GGA-PBEsol predicts that Ta (Im-3m) has an elastic Debye temperature of 263.0 K. Experimentally, it has a Debye temperature of 240 K (low-temperature value). r²SCAN gives face-centered cubic Ir an elastic Debye temperature of 444.9 K. Experiment gives it a Debye temperature of 420 K (cubic). LDA predicts that Rb4I3F (Pm-3m) has an elastic Debye temperature of 131.4 K. r²SCAN predicts that ZrTaSi2 (R-3m) has an elastic Debye temperature of 368.7 K. GGA-PBEsol gives hcp Os an elastic Debye temperature of 482.3 K. As measured, it has a Debye temperature of 500 K (compiled low-temperature limit). GGA-PBEsol predicts that TiTaN2 (P-6m2) has an elastic Debye temperature of 631.1 K. GGA-PBEsol predicts that AlBP2 (P3m1) has an elastic Debye temperature of 688.4 K. PET-OMat-S (machine-learned potential) predicts that Hf3MoN4 (Pmn21) has an elastic Debye temperature of 539.9 K.